Calculated properties

Crystal & Space group & System & measured & Theory & Remark & E_f [eV/atom] \\
\hline
AlAsGaSb & #65 & - & - & PET-OMAD-S (machine-learned potential) & - & -0.16 \\
CuAl2AsSe2 & I-4m2 & - & - & HSE & - & -0.73 \\
AlHfNiPd & #216 & - & - & TPSS & - & -0.69 \\
SnTe3 & P4/nmm & started as P21/m & - & DFT-LDA & - & -0.10 \\
Hf₂Ir₉Zr & #123 & - & - & r²SCAN & - & -0.83 \\
CaO₁₂V₄Zn₃ & #2 & - & - & r2SCAN+U & - & -2.32 \\
CoAlSn & Pnma & - & - & GGA-PBEsol & - & -0.28 \\
C₁₁H₁₅AgCl₂N₂O₂ & #1 & - & - & DFT-LDA & doubtful: it includes the strain energy of another functional's geometry & -0.29 \\
Hf₃N₈Si₃ & #5 & - & - & HSE & - & -1.33 \\
Ba₃GaPd₃Si₂Zn₃ & #8 & - & - & rev-vdW-DF2 & doubtful: it includes the strain energy of another functional's geometry & -0.48 \\
Hf₂Te & #12 & - & - & GGA-PBEsol & - & -0.50 \\
AuSbSn & #216 & - & - & revTPSS & - & -0.05 \\
AgInMgPt & #216 & - & - & r²SCAN & - & -0.49 \\
Ni₃RuSb₃ & #63 & - & - & r2SCAN+rVV10 & - & -0.19 \\
Cd3S2Se & Immm & - & - & GGA-PBEsol & - & -0.53 \\
BaLaS₂ & #194 & - & - & r2SCAN+rVV10 & - & -2.41 \\
Zr4Se3S & I4mm & - & - & PET-OMAD-S (machine-learned potential) & - & -1.39 \\
Cl₆In₂NaY & #146 & - & - & HSE & - & -1.76 \\
AgCo₂Cu₂ & #107 & - & - & GGA-PBEsol & - & 0.16 \\
LiNaS₃ScSeY & #160 & - & - & r²SCAN & - & -2.02 \\
Ruddlesden-Popper O₄Sr₂Ti & #139 & - & formation enthalpy -2288 kJ/mol (298 K, Kubaschewski's thermochemical tables) & r2SCAN+rVV10 & - & -3.42 \\
Pb4ZnS2Se3 & R-3m & - & - & r²SCAN & - & -0.62 \\
F₂GeO & #62 & - & - & r2SCAN+rVV10 & - & -2.27 \\
CaCo₂GeP & #107 & - & - & MACE-MPA-0 (machine-learned potential) & - & -0.70 \\